According to lab measurements, Ti3B4 (Immm, Z = 2, powder X-ray diffraction) has a volume of the unit cell of 135.7 Å³.